Simulation summary

Within r²SCAN+rVV10, CuFeO(AsO4) (C2/c) is found to have a min(E_non-FM) − EFM of -76 meV per magnetic atom.
Within HSEsol, KYGeS4 (P2_1) is found to have a calculated band gap Eg of 3.43 eV. As measured, it has a band gap of 3.15 eV.
Within SCAN, rhombohedral GeTe (-0.8% equibiaxial strain in (0001)) is found to have an average volume per atom of 26.2 Å^3/atom. Experiment gives unstrained GeTe (Fm-3m) a volume of 26.81 Å³/atom (diffraction).
Within DFT-r2SCAN, CsAgSe (P4/nmm) is found to have an average volume per atom of 30.9 Å^3/atom.
Ruddlesden-Popper Sr2TiO4 (-1% equibiaxial strain in (110)) was studied in LAK, where its strain energy equals 2.902 meV per atom and its direction-averaged in-plane stress σip (positive for tension) equals -3.002 GPa.
Within Stillinger-Weber (force field), zinc blende CdSe (F-43m) (+1.6% equibiaxial strain in (001)) is found to have an average volume per atom of 28.2 Å^3/atom. Measurements on unstrained CdSe (P63mc) find a volume of 28.05 Å³/atom (diffraction).
Within DFT-r2SCAN, LaGa2 (P6/mmm) is found to have a density ρ of 6.44 g/cm³, an E_compound − E_competing phases of -73 meV per atom, a cohesive energy (E_coh) of 4.02 eV/atom and a DOS at the Fermi level of 0.45 per eV per atom.
Sr2ThMn2As4 (R-3m) was studied in DFT-r2SCAN, where its average volume per atom equals 26.1 Å^3/atom.
L-SbOF was studied in DFT-HSE06, where its calculated Eg^dir equals 4.56 eV.
Within DFT-PBEsol, TiIrSn4 (P4/nbm) (wavelength: 633, thickness: 10) is found to have a b* of -1, a metric chroma (C*) of 2, a solar absorption efficiency of a flat surface of 42 %, a visible light transmission (VLT) at 10 nm film thickness of 15 %, a width of the photon-energy interval showing hyperbolic behaviour of 0.00 eV and a difference in %R between polarizations (λ = 633 nm) of 5 points.
Co6S7 (R3m) was studied in DFT-r2SCAN, where its net magnetization equals 0.15 μB/atom.
Within r²SCAN, CuGaO2, doped with 10^20.55 cm⁻³ Mg, grown at 500 °C with anion share 0.7 and copper share 1 is found to have a log₁₀ of the valence-band hole concentration in cm⁻³ of 18.92.
Within DFT-r2SCAN, BaFe2O4 (Fmmm) is found to have a maximum on-site magnetic moment of 3.48 μ_B, a magnetic polarization J of 0.00 T and a min(E_non-FM) − EFM of -330 meV per magnetic atom. Experimentally, BaFe2O4 (gamma, stuffed tridymite, orthorhombic Cmc2_1, Cmc21) has an ordered moment of 3.74 μB (for Fe, 300 K, neutron powder diffraction).
Within PBE+D3(BJ), a two-dimensional crystal of AsSbSe2Te (two monolayers stacked with a 180° twist, selenium above selenium) is found to have an adhesion energy between the two layers of 0.237 J/m².
Within DFT-PBEsol, rock salt HfN (+1% equibiaxial strain in (001)) is found to have a density ρ of 13.79 g/cm³, a mean distance to the closest neighbouring atom of 2.242 Å, a d_min(N–first shell) of 2.242 Å, a longest N–X distance (X = first-shell neighbor) of 2.273 Å and a lattice strain Δd/d0 of the (001) planes of -0.377 %. Experimentally, unstrained HfN (cubic, Fm-3m) has a density of 13.9 g/cm³.
Within r²SCAN+rVV10, Be2(BO3)(ClO2) (C2) is found to have a density ρ of 2.46 g/cm³ and a cohesive energy (E_coh) of 5.32 eV/atom.